Measured properties

composition & method & unit-cell volume \\
\hline
Cs2Ge2S5 (C2/c, 72 atoms per cell, 294 K, diffraction) & experiment & 2265 Å³, or 31.46 Å³ per atom \\
NdB2Rh3 (P6/mmm, Z = 1, diffraction) & experiment & 80 Å³, or 13.33 Å³ per atom \\
CsSnCl3 (P21/c, 20 atoms per cell, diffraction) & experiment & 686.1 Å³, or 34.30 Å³ per atom \\
B3H10C2NO7 (P-1, 46 atoms per cell, 120 K, diffraction) & experiment & 381.4 Å³, or 8.29 Å³ per atom \\
Nd2Te5 (Cmcm, Z = 4, diffraction) & experiment & 857.3 Å³, or 30.62 Å³ per atom \\
KB2H3O5 (P-1, Z = 4, 296 K, diffraction) & experiment & 452.5 Å³, or 10.28 Å³ per atom \\
CaI2 (CdI2 type (C6), P-3m1, 3 atoms per cell) & experiment & 121.7 Å³, or 40.56 Å³ per atom \\
DyGa (Cmcm, 8 atoms per cell) & experiment & 190.4 Å³, or 23.81 Å³ per atom \\
RbYTe2 (P63/mmc, Z = 2) & experiment & 293.9 Å³, or 36.73 Å³ per atom \\
K2Na3InO4 (Pnnm, Z = 4, diffraction) & experiment & 667.8 Å³, or 16.69 Å³ per atom \\
Ba3MgNb2O9 (P-3m1, Z = 1, powder X-ray diffraction) & experiment & 206.6 Å³, or 13.77 Å³ per atom \\
H9C6IBr2N2 (P-1, 40 atoms per cell, 293 K, diffraction) & experiment & 542.6 Å³, or 13.57 Å³ per atom \\
Sr2RuO4 (I4/mmm, Z = 2, 295 K, diffraction) & experiment & 190.8 Å³, or 13.63 Å³ per atom \\
NbBiO4 (P-1, Z = 4, diffraction) & experiment & 325.3 Å³, or 13.55 Å³ per atom \\
LiCoPO4 (Pnma, Z = 4) & experiment & 283.8 Å³, or 10.14 Å³ per atom \\